DFT results

crystal	symmetry	system	theory	remark	result	lab value
AgInGa4Te8	C2	holes	r²SCAN + SOC	The undoped crystal's own electrons and holes change the coefficient by 10 μV/K or more up to 10¹⁸ per cm³ at 600 K and up to 10¹⁹ at 900 K, and the second set's often at heavier doping and lower temperature too. Those values, of which some even have their sign reversed, hang on the gap, and on giving electrons and holes the same relaxation time. r2SCAN usually makes a gap too narrow. HSE06 gives these bands a gap of 0.75 eV	Seebeck coefficient at 600 K (doping 1e+18 per cm³) 289 μV/K; Seebeck coefficient at 600 K (doping 1e+19 per cm³) 371 μV/K; Seebeck coefficient at 600 K (doping 1e+20 per cm³) 206 μV/K; Seebeck coefficient at 600 K (doping 1e+21 per cm³) 64 μV/K	-
a-SmTaO4/4H-SiC interface	-	-	dielectric-dependent PBE0	a learned potential made the glass; 4f levels left out	calculated insulator gap 5.752 eV	-
SnIn2CaO6	R3	at 6 GPa	DFT-HSE06	-	calculated smallest direct gap 3.700 eV	-
Al5Y4Sr	P4/mmm	-	DFT-r2SCAN	-	colour CIELAB (L*) 82; colour CIELAB (a*) -1; colour CIELAB (b*) 1; colour CIELAB (C*) 1	-
LiCa2C3H	P4/mbm	-	r²SCAN+rVV10	-	energy of formation -0.39 eV per atom	-
amorphous GeSiSeS (atomic ratio Ge:Si:Se:S = 29:10:20.7:40.3)	-	-	a learned potential	-	density 3.200 g/cm³; number density 36.251 atoms/nm³; mean coordination 2.747	-
TiMgO3	Cmcm	-	rigid-ion Morse (force field)	without LO-TO splitting	top optical phonon 789 cm⁻¹	TiMgO3 (R-3): highest zone-centre phonon = 714 cm⁻¹ (powder, 293 K, Raman spectroscopy)
pyrite CoS2 (100) grown on orthorhombic Sb2S3 (100)	-	-	r²SCAN+rVV10	-	shortest distance across 3.17 Å; interface dipole 0.01 eV	-
La4Se3S	Pm-3m	-	DFT-PBEsol	doubtful: the k-mesh, or the interpolation on it, may be too coarse	density of states within about 0.2 eV of the Fermi level 0.525 states/eV per atom	-
CSi9	I-4	-	DFT-r2SCAN	-	lowest optical phonon at the zone centre (negative if imaginary) 201.0 cm⁻¹; mean lattice thermal conductivity at 300 K 87.15 W/(m K); lattice thermal conductivity across the c axis at 300 K 85.32 W/(m K); lattice thermal conductivity along the c axis at 300 K 90.82 W/(m K); mean lattice thermal conductivity at 300 K with a single isotope of each element 91.22 W/(m K)	-
Sc0.233Zr0.767N	Fm-3m	substitutionally disordered alloy	DFT-r2SCAN	-	volume 11.9 Å³ per atom	-
(1 1 0)-oriented BiIrSc surface	F-43m	4.5 Å film	vdW-DF3-opt1	doubtful: it includes the strain energy of another functional's geometry	surface energy 1.18 J/m²	-
BaSe3	P-42_1m	-	DFT-HSE06	-	electronic permittivity 6.82; refractive index 2.61; birefringence 0.078; reflectance below the gap 0.199; electronic polarisability 17.7 Å³ per formula unit	-
WS2	P-62c	gap: HSE06, wavelength: 589, thickness: 500	r²SCAN+rVV10	-	calculated Kane energy of the transition across the least direct gap 0.00 eV	-
wurtzite InSb	-	conduction electrons	r²SCAN + SOC	The undoped crystal's own electrons and holes change the coefficient by 10 μV/K or more up to 10¹⁸ per cm³ at 600 K and up to 10¹⁹ at 900 K, and the second set's often at heavier doping and lower temperature too. Those values hang on the gap, and on giving electrons and holes the same relaxation time. r2SCAN can close a real gap. HSE06 gives these bands a gap of 0.12 eV	highest power factor over relaxation time (with a coefficient of at least 100 microvolt per K, 600 K) 6.3 ×10¹⁰ W/(m K² s)	-
GaZn2F8	P-1	-	r²SCAN+rVV10	-	magnetisation 0.091 T; spin polarisation at Fermi level -100 %	-
GaAs (001)/Ga interface	-	-	DFT-r2SCAN	-	interface energy 0.79 J/m²	-
CrRbCl3	C2/c	at 300 K	r²SCAN+U+rVV10	-	lattice thermal conductivity (a) 0.49 W/(m K); lattice thermal conductivity (b) 0.43 W/(m K); lattice thermal conductivity (c) 0.82 W/(m K)	-
tetragonal AgInSe2 (103) grown on tetragonal AgGaSe2 (103)	-	-	r²SCAN+rVV10	-	work of separation 1.22 J/m²; shortest distance across 2.40 Å; interface dipole -0.44 eV	-
Fe2TiHf	P4/mmm	-	DFT-r2SCAN	-	quadrupole coupling size (Ti) 0.616 MHz; highest NQR line (Ti) 0.132 MHz; field gradient Vzz (Fe) -0.04 ×10²¹ V/m²	-
Na2CS3	C2/c	-	DFT-r2SCAN	-	calculated band gap 1.84 eV	-
AlPt5Hf	P4/mmm	-	DFT-r2SCAN	-	nearest neighbours (Pt–Al) 2.52 Å; nearest neighbours (Hf–Pt) 2.83 Å	-
weberite-type TaLa3O7	-	oxygen vacancy, site 16h at 0.12 0.32 0.53	r²SCAN with HSE06 band edges	further charges may be stable; By its imaginary polar vibration the perfect crystal would distort at 0 K, and these numbers are for the undistorted form	zero phonon line (hole capture at charge +1) 4.13 eV; relaxation energy (hole capture at charge +1) 1.20 eV; mean phonon energy (hole capture at charge +1) 46 meV; lower bound on the Huang Rhys factor (hole capture at charge +1) 25.9; classical barrier to nonradiative capture (hole capture at charge +1) 1.79 eV; emission peak if radiative (hole capture at charge +1) 2.93 eV	-
amorphous Si–Al–O–N (30.2 at.% Si, 4.5 at.% Al, 61.3 at.% O and 3.9 at.% N)	-	-	r²SCAN+rVV10	a learned potential made the glass; this method failed its lab check; its conductivities tend to be low	Allen-Feldman thermal conductivity (100 K) 0.450 W/(m K); Allen-Feldman thermal conductivity (150 K) 0.643 W/(m K); Allen-Feldman thermal conductivity (200 K) 0.780 W/(m K); Allen-Feldman thermal conductivity (250 K) 0.880 W/(m K); Allen-Feldman thermal conductivity (400 K) 1.06 W/(m K); Allen-Feldman thermal conductivity (500 K) 1.12 W/(m K)	-
OsCuCl6	C2/m	-	r²SCAN+rVV10	-	energy above hull 12 meV/atom; cohesive energy 3.29 eV/atom; density 4.25 g/cm³; formation energy with spin-orbit coupling -0.719 eV/atom	-
Rh2TiS4	C2/m	-	DFT-r2SCAN	-	log moment slope with log volume 1.91; hydrostatic bulk modulus 102 GPa	-
MnCs2Po2	Ibam	-	r²SCAN+rVV10	-	energy above hull 0.0 meV/atom; cohesive energy 2.91 eV/atom; density 5.38 g/cm³; formation energy with spin-orbit coupling -0.845 eV/atom	-
K4Mo2O6S2·3H2O	C2/c	-	DFT-r2SCAN	-	rms displacement at 298 K (K, a) 0.164 Å; rms displacement at 298 K (K, b) 0.171 Å; rms displacement at 298 K (K, c) 0.169 Å; rms displacement at 298 K (Mo, a) 0.136 Å; rms displacement at 298 K (Mo, b) 0.131 Å; rms displacement at 298 K (Mo, c) 0.139 Å	-
ScSeCl	Pmmn	-	r²SCAN+rVV10 shifted to the HSE06 gap	-	refractive index at long wavelengths 2.37; electronic permittivity 5.63; refractive index at 589 nm 2.57; birefringence at long wavelengths 0.336; birefringence at 589 nm 0.505; onset of direct absorption at 1 per μm 2.78 eV	-
LaTiP2O8	C2	-	r²SCAN+U	-	electron mass (at 8° from the normal to the bc plane) 13 m_e; electron mass (along b) 30 m_e; electron mass (at 8° from c) 42 m_e	-
Bi2Pd3As	Cmc2_1	-	DFT-r2SCAN	-	colour CIELAB (L*) 84; colour CIELAB (a*) -1; colour CIELAB (b*) 3; colour CIELAB (C*) 3	-
ZrAl8C7	R-3m	-	r²SCAN + SOC	The undoped crystal's own electrons and holes change the coefficient by 10 μV/K or more up to 10²⁰ per cm³ at 300 K, up to 10²¹ at 600 K and up to 10²¹ at 900 K, and the second set's often at heavier doping and lower temperature too. Those values, of which some even have their sign reversed, hang on the overlap, and on giving electrons and holes the same relaxation time. r2SCAN can close a real gap. HSE06 gives these bands a gap of 0.30 eV	undoped conductivity over relaxation time (300 K) 7.1 ×10¹⁸ per Ω m s; undoped conductivity over relaxation time (600 K) 14 ×10¹⁸ per Ω m s; undoped conductivity over relaxation time (900 K) 20 ×10¹⁸ per Ω m s	-